Computed values

crystal & space group & theory & result & experiment \\
\hline
CoBr3 & C2/m & r²SCAN+U+rVV10 & site moments (Co) 2.40 μB & - \\
VNp2Rb3S6 & C2/m, No. 12 & r²SCAN+rVV10 & site moments (Np) 3.41 μB; site moments (V) 2.35 μB & - \\
SnIn2Sr5 & I4/mcm, No. 140 & r²SCAN & site moments (In) 0.05 μB & - \\
FeMo5V6 & Immm, No. 71 & r²SCAN & site moments (Fe) 2.17 μB & - \\
C6H20CuMnO16 & P-1, No. 2 & r²SCAN+U+rVV10 & site moments (Cu) -0.71 μB; site moments (Mn) 4.28 μB & - \\
CoNiS4 & P2_1/c, No. 14 & r²SCAN & site moments (Co) 1.10 μB & - \\
Rb3Cu2VCl9 & P-3m1 & r²SCAN+U+rVV10 & site moments (Cu) 0.33 μB; site moments (V) 1.78 μB & - \\
PaCeNa2Se4 & P2/m, No. 10 & r²SCAN+rVV10 & site moments (Ce) 1.12 μB; site moments (Pa) 1.33 μB & - \\
CoCuS4 & P2/m, No. 10 & r²SCAN & site moments (Co) 1.23 μB & - \\
UNaCl6 & C2/m, No. 12 & r²SCAN+rVV10 & site moments (U) 1.09 μB & - \\
RuAuF6 & R-3, No. 148 & r²SCAN & site moments (Au) 0.23 μB; site moments (Ru) 1.50 μB; site moments (F) 0.11 μB & - \\
SnNpCl6 & R-3, No. 148 & r²SCAN+rVV10 & site moments (Np) 2.88 μB & - \\
PuYNaBr6 & P-31c, No. 163 & r²SCAN+rVV10 & site moments (Y) 0.07 μB; site moments (Pu) 5.44 μB & - \\
Mn3ScC2 & Amm2, No. 38 & r²SCAN & site moments (Sc) -0.20 μB & - \\
Ti3TaMn4 & Pmmm & r²SCAN & site moments (Ta) -0.28 μB & - \\
MnHf2Si2 & P4/mbm, No. 127 & r²SCAN & site moments (Hf) -0.13 μB; site moments (Mn) 3.17 μB & - \\
Eu2SiTe2S2 & P21/m & r²SCAN+rVV10 & site moments (S) -0.03 μB & - \\
Pt6NiMo & C2/m, No. 12 & r²SCAN & site moments (Mo) 0.04 μB; site moments (Ni) 1.01 μB & - \\
VCrTlCl6 & P-31c, No. 163 & r²SCAN+U+rVV10 & site moments (Cr) 2.82 μB; site moments (V) 2.45 μB & - \\
Co2FeGe & P4/mmm & r²SCAN & site moments (Co) 1.59 μB; site moments (Fe) 3.14 μB & Co2FeGe (Fm-3m): ordered moment = 2.56 μB (for Fe, 5 K, powder neutron diffraction) \\
AlAgSc & P-6m2, No. 187 & r²SCAN & site moments (Sc) 0.15 μB & - \\
Ni2Pd9Bi & P4/mmm & r²SCAN & site moments (Ni) 1.20 μB & - \\
Sr6YMn(BO3)6 & P-1 & r²SCAN+U & site moments (Mn) 3.39 μB & - \\
Tl3Mg2VF9 & P-3m1 & r²SCAN+U & site moments (V) 2.30 μB & - \\